Computed values

At the r2SCAN meta-GGA level, Ti3Mn2Ru (space group P4/mmm) shows a states at the Fermi level per eV per atom of its element (Ti 3d) of 0.45, a states at the Fermi level per eV per atom of its element (Mn 3d) of 0.79 and a states at the Fermi level per eV per atom of its element (Ru 4d) of 0.16.

In the lab, YBO3 (Cmcm) shows a volume of 10.89 Å³/atom (diffraction). At the r2SCAN meta-GGA level, YBO3 (yttrium borate) (space group No. 63) shows a volume of 10.9 Å³ per atom.

At the r²SCAN + spin-orbit coupling level, Cr4SnSe8 (space group No. 216) shows an orbital moments (spins along a, Cr) of -0.006 μB.

According to r2SCAN meta-GGA, Li13Ag3 (space group No. 221) has a net magnetic moment of 0.00 μB per atom.

According to r2SCAN meta-GGA, a neutral La-site vacancy (V_La) in La2Pt4Al3Si (space group No. 115) (30-atom simulation cell) has a density of states within about 0.4 eV of the Fermi level of 0.547 states/eV per atom.

According to mBJ, MgZn2InGaO6 (space group No. 6) (biaxial ε∥ = +1.5%, (001) plane) has a mean electron effective mass of 0.38 electron masses.

According to HSE06 hybrid DFT, Ce2ZrS5 (space group Pnma) has a computed least direct gap of 1.72 eV.

At the r2SCAN meta-GGA level, Zr4Si3Sb5 (space group No. 115) shows a shear modulus of 77.7 GPa, a Young's modulus of 187 GPa, a Poisson ratio of 0.21, a density of 6.87 g/cm³, a hydrostatic bulk modulus of 106 GPa and a universal anisotropy index of 0.13.